{"formula": "KAuTe", "sg": "P-6m2", "xc": "r²SCAN", "calculated electronic band gap [eV]": 0.00}
{"formula": "wurtzite BP", "sg": "P63mc", "case": "at 3 GPa", "xc": "HSE", "calculated electronic band gap [eV]": 1.59, "experimental value": "BP (zinc blende, F-43m) at ambient pressure: band gap 1.97 eV (single crystal, 298 K, indirect, electroluminescence)"}
{"formula": "silicon-I (111) surface", "case": "12.5 Å slab, dangling bonds saturated with H", "xc": "GGA-PBEsol", "calculated electronic band gap [eV]": 0.86, "experimental value": "bulk Si (adamantine, Fd-3m): band gap 1.12 eV (300 K)"}
{"formula": "double perovskite La2MgGeO6", "xc": "HSE", "calculated electronic band gap [eV]": 6.00}
{"formula": "Mn2ZnAs2", "sg": "Cm", "xc": "r²SCAN", "calculated electronic band gap [eV]": 0.30}
{"formula": "BaHgSiTe4", "sg": "I222", "xc": "HSE", "calculated electronic band gap [eV]": 1.01}
{"formula": "TlPb2Cl2F5", "sg": "C2/m", "xc": "DD-r²SCANH with spin-orbit coupling", "calculated electronic band gap [eV]": 3.49}
{"formula": "AgBiS2 (silver bismuth sulfide)", "sg": "I4_1/amd", "xc": "HSE", "calculated electronic band gap [eV]": 0.83, "experimental value": "AgBiS2 (alloy, Fm-3m): band gap 0.98 eV (295 K, UV-Vis-NIR absorption)"}
{"formula": "GeC (germanium carbide)", "sg": "P6_3/mmc", "case": "pressure: 1 GPa", "xc": "PBE0", "calculated electronic band gap [eV]": 1.55}
{"formula": "LiHgAs", "sg": "F-43m", "xc": "GGA-PBEsol", "calculated electronic band gap [eV]": 0.00}
{"formula": "LaCd3As3", "sg": "P6_3/mmc", "xc": "HSE", "calculated electronic band gap [eV]": 0.88}
{"formula": "HgMgS2", "sg": "P4/mmm", "case": "(110) surface, 5.3 Å film", "xc": "GGA-PBEsol", "calculated electronic band gap [eV]": 0.00}
{"formula": "Tl2ZnTe2", "sg": "Ibam", "xc": "HSE", "calculated electronic band gap [eV]": 0.87}
{"formula": "ordered HgTe0.75Se0.25", "sg": "P-43m", "xc": "revPBE", "calculated electronic band gap [eV]": 0.00}
{"formula": "Cs2Tl7F9", "sg": "P3", "xc": "HSE", "calculated electronic band gap [eV]": 4.27}
{"formula": "KN3 (potassium azide)", "sg": "R-3m", "xc": "HSE06@PBE", "calculated electronic band gap [eV]": 5.39}
{"formula": "CsCl-type potassium chloride", "xc": "r²SCAN", "calculated electronic band gap [eV]": 5.82, "experimental value": "KCl (NaCl type, Fm-3m): band gap 8.5 eV"}
{"formula": "cubic boron arsenide", "xc": "GGA-PBEsol", "calculated electronic band gap [eV]": 1.08, "experimental value": "band gap 1.82 eV (cubic (zinc blende), single crystal, 300 K, UV-visible absorption)"}
{"formula": "ordered K0.5Li0.5HS", "sg": "P-4m2", "case": "pressure: 12 GPa", "xc": "GGA-PBEsol", "calculated electronic band gap [eV]": 1.77}
{"formula": "rock-salt calcium oxide", "sg": "Fm-3m", "case": "uniaxial strain ∥ [111]: -0.8%", "xc": "GLLB-SC", "calculated electronic band gap [eV]": 7.25, "experimental value": "unstrained CaO (Fm-3m): band gap 7.0 eV"}
{"formula": "Na3La2Th", "sg": "P-3m1", "xc": "r²SCAN", "calculated electronic band gap [eV]": 0.00}
{"formula": "SnTc2O6", "sg": "C2/m", "xc": "r²SCAN", "calculated electronic band gap [eV]": 1.52}
{"formula": "otavite (cadmium carbonate)", "sg": "R-3c", "case": "uniaxial ε_[0001] = +1.5%, ε_⊥ = 0", "xc": "HSE", "calculated electronic band gap [eV]": 4.70}
{"formula": "ordered Cs0.6Rb0.2K0.2I", "sg": "R3m", "xc": "G0W0 with spin-orbit coupling", "calculated electronic band gap [eV]": 6.14}